Simulation summary

At the evGW0 level, NaLiCdO2 in P3m1 shows a computed band gap of 3.1 eV. At the r²SCAN+U level, FeCoCs2O6 in #11 (remark: the magnetic order is undecided) shows a magnetic moment of 0.5 μB per atom. At the HSE06 level, K2SbAs3Te2 in #1 shows a computed least direct gap of 1.48 eV and a computed band gap with spin-orbit coupling of 1.40 eV. At the PBEsol level, β-silver(I) iodide in #186 shows an elastic constant C33 of 47.98 GPa, an elastic constant C44 of 5.48 GPa, a Poisson's ratio (Hill average) of 0.413, a longitudinal speed of sound in a polycrystal of 2.706 km/s, a transverse speed of sound in a polycrystal of 1.044 km/s and an elastic Debye temperature of 109.3 K. Measurements on it find a C33 of 35.4 GPa (β, single crystal, 298 K, constant electric field), a C44 of 3.73 GPa (β, single crystal, 298 K, constant electric field), a Poisson's ratio of 0.4 (β) and a Debye temperature of 116 K (β, single crystal). Measurements on AgI (B3, F-43m) find a longitudinal speed of sound of 2.28 km/s (polycrystal). Measurements on AgI (phase not stated) find a transverse speed of sound of 0.88 km/s (298 K). According to r2SCAN, Bi2SrF8 in #12 has a volume of 14 Å³ per atom. According to r2SCAN, NaOH in Pmn21 has a formation energy of -1.4 eV per atom. Measurements on NaOH (Cmcm) find a formation enthalpy of -427 kJ/mol (298 K). At the PBEsol level, Pt2AgTi in #187 (same cell size and shape as TiAgAl2) shows a magnetic moment of 0.1 μB per atom. At the r2SCAN level, FeTe (iron monotelluride) in #38 shows a largest atomic moment of 3.12 μB, a magnetisation of 0.00 T, a size of the spin polarisation at Fermi level of 0.0 % and a lead of parallel spins over the best other order of -100 meV per magnetic atom. Experimentally, FeTe (P4/nmm) has an ordered moment of 2 μB (for Fe). At the r²SCAN+U level, V3F8 in #148 shows a largest atomic moment of 1.78 μB, a magnetisation of 0.62 T, a size of the spin polarisation at Fermi level of 100 % and a lead of parallel spins over the best other order of 11 meV per magnetic atom. At the r2SCAN level, RbAuF4 in Pm-3m shows a density of 3.70 g/cm³ and a cohesive energy of 3.19 eV/atom. In the lab, RbAuF4 (KBrF4 type, I4/mcm) shows a density of 5.25 g/cm³ (powder, X-ray density). According to r2SCAN, CdCSe3 in #167 (remark: doubtful) has an electron effective mass of 0.33 electron masses. According to r²SCAN+rVV10, the (0001) surface plane of SnHgCl6 in #148 has a surface ionization energy of 8.0 eV. According to HSE06, RaRb2O2 in #164 has a computed least direct gap of 3.04 eV. At the LDA+U level, cubic rubidium cadmium trifluoride shows a static dielectric constant of 20. According to GFN1-xTB (tight binding), α-Sn in Fd-3m (-0.5% biaxial strain in the (001) plane) has an energy relative to the unstrained cell of 0.313 meV/atom and a mean in-plane stress, positive in tension of -0.290 GPa. According to PBEsol+DMFT at 600 K, paramagnetic, ThMnI6 in #146 (double counting: following, kelvin: 600) has a paramagnet's gap by DMFT of 2.8 eV, a paramagnet's largest lasting local moment along one axis by DMFT of 4.8 μB and a largest instantaneous local moment along one axis by DMFT of 4.86 μB. At the r2SCAN level, hexagonal close-packed osmium (at p = 3 GPa) shows a resistivity from phonons at 300 K (in the basal plane) of 8.267 μΩ cm, a resistivity from phonons at 300 K (along c) of 5.494 μΩ cm, an electron-phonon coupling constant λ of 0.429 and an electrons' mean free path at 300 K of 8.536 nm. In the lab, Os (P63/mmc) at ambient pressure shows a resistivity of 9.09 μΩ cm (273 K) and an electron–phonon coupling constant of 0.39 (by McMillan's formula, from Tc and Debye temperature, mu* = 0.13). In the lab, Os (hexagonal close packed, P63/mmc) at ambient pressure shows a resistivity of 9.5 μΩ cm (293 K). At the r2SCAN level, GaMg2LiS4 in #121 shows a density of 2.45 g/cm³, an energy above competing phases of 21 meV/atom and a cohesive energy of 3.87 eV/atom. According to r2SCAN, B2 ScCd in Pm-3m has a density of states within about 0.2 eV of the Fermi level of 0.842 states/eV per atom, a mean Fermi velocity of 4.106 10⁵ m/s, a Drude plasma energy (mean over directions) of 4.399 eV and a resistivity times mean free path, ρλ (mean over directions) of 11.78 10⁻¹⁶ Ω m². According to r²SCAN, from the optical spectrum, Cd2Ca3 in #127 has a plasma energy of the free electrons of 4.37 eV. According to PBEsol, RuMoNb2 in #123 has a density of 10.01 g/cm³, a mean distance to the nearest neighbour of 2.738 Å, a lattice constant a of 3.169 Å, a lattice constant c of 6.327 Å and a mean distance from the Nb site to its 14 nearest neighbours of 2.924 Å. At the PET-OMat-S (machine-learned potential) level, NbSiAs in #129 (ε_biax = -3.6% in the (001) plane) shows an energy relative to the unstrained cell of 46.44 meV/atom and a mean in-plane stress, positive in tension of -13.75 GPa. According to r2SCAN, AlNi6Mn in #225 has a largest atomic moment of 3.48 μB, a magnetisation of 0.82 T and a size of the spin polarisation at Fermi level of 22 %. When Mn0.5Al0.5Ni3 (alloy, Pm-3m) is measured, the saturation moment per atom is 0.465 μB (Spontaneous magnetisation extrapolated to 0 K). At the PBE level, Er2Ba2Se3S2 in #36 shows a volume of 29 Å³ per atom. According to LDA, a sheet of SnTiSSe3 in #8 (2-layer-thick film) has a cleavage energy of 0.3 J/m². According to PBEsol, Al2Ta3HfC2 in #156 (remark: without LO-TO splitting) has a highest zone-center phonon of 671 cm⁻¹. According to r2SCAN, ZnPb2Se2Te in #139 has a density of states within about 0.2 eV of the Fermi level of 0.086 states/eV per atom. According to r2SCAN, Li2LaScO4 in I-4m2 has a density of 4.17 g/cm³ and an energy above competing phases of 156 meV/atom. At the PBEsol level, ordered Sn0.75Si0.25O2 in #71 shows a static dielectric constant of 15. According to GW (G₀W₀@PBE), cubic calcium zirconium oxide in #221 (initial space group Cmmm) has a computed band gap of 4.8 eV. According to PBE, CaHfO3 (calcium hafnate) in #63 has a density of 6.94 g/cm³, an energy above competing phases of 65 meV/atom and a cohesive energy of 6.81 eV/atom. According to r²SCAN+U, VCoK2F6 in #225 has a largest atomic moment of 2.64 μB, a magnetisation of 0.51 T and a lead of parallel spins over the best other order of 0.0 meV per magnetic atom.